DFT results

| Compound | Space group | measured | Functional | Remark | Result |
|---|---|---|---|---|---|
| HfVB4 | Immm | - | DFT (PBE) | - | volume 9 Å³/atom |
| HfTiN2 | R3m | - | PET-MAD-S 1.6 (machine-learned potential) | - | bulk elastic modulus 187 GPa |
| AlZr2Ge2 | Pmmn, orthorhombic | - | DFT (r2SCAN) | - | net magnetization 0.0 Bohr magnetons per atom |
| W2ThSiC | Cmcm, orthorhombic | - | DFT (r2SCAN) | - | net magnetization 0.0 Bohr magnetons per atom |
| CoK2CsO4 | I-42m, tetragonal | - | r²SCAN+U | - | net magnetization 0.0 Bohr magnetons per atom |
| H3SI | R3m, rhombohedral | - | r²SCAN+D4 | - | ΔH_f -0.1 eV atom⁻¹ |
| GdScBi | I4/mmm | - | DFT (r2SCAN) | - | volume 28 Å³/atom |
| BaLiAs | P6_3/mmc, hexagonal | - | hybrid DFT (HSE06) | - | volume 27 Å³/atom |
| PtLi2F6 | P-31m, trigonal | - | DFT (r2SCAN) | - | net magnetization 0.0 Bohr magnetons per atom |
| Sn3Ag | P-3m1, trigonal | - | AM05 | without LO-TO splitting | top zone-centre optical mode 134 cm-1 |
| InCoAc2O6 | C2/m, monoclinic | - | r²SCAN+U | - | theoretical min. direct gap 2.38 eV |
| CuTl2KO2 | Pnnm, orthorhombic | - | r²SCAN+rVV10 | - | density 6.87 g/cm³; energy relative to competing phases 39 meV atom⁻¹; cohesive energy 3.43 eV atom⁻¹ |
| ZnTe:P (N_P = 10^20.2 cm⁻³, T_growth = 400 °C, anion share = 0.3) | - | - | VASP (PBEsol) | in holes, at the solubility limit | common logarithm of the doping limit per cubic centimetre 19.13 |
| SrEuS2 | R-3m | - | r²SCAN+rVV10 | the magnetic order is undecided | largest local moment 6.79 Bohr magnetons; saturation magnetization 0.78 T; spin polarization ratio at the Fermi energy (absolute value) 93 %; energy change from FM to the most stable non-FM ordering 3 meV per magnetic atom |
| Na2C2O4 | Fddd, orthorhombic | Na2C2O4 (P21/c): highest zone-centre phonon = 1643 cm⁻¹ (Raman microprobe) | DFT (r2SCAN) | - | highest zone-centre vibrational wavenumber excluding the longitudinal-optical (LO) shift 1603 cm-1; phonon frequency ω of the strongest Raman-active mode with 120 < ω < 400 cm⁻¹ 139 cm-1; Raman efficiency of the most intense line between 120 and 400 cm⁻¹ 61.0 10⁻⁹ per cm and steradian; combined scattering efficiency of all Raman peaks from 120 to 400 cm⁻¹ (longitudinal optical phonons omitted) 81.8 10⁻⁹ per cm and steradian; area of the dominant Raman band in the 120–400 cm⁻¹ window normalised to the whole-spectrum area 46 % |
| FeTl3F6 | R-3, rhombohedral | - | DFT (PBE) | - | theoretical min. direct gap 1.47 eV |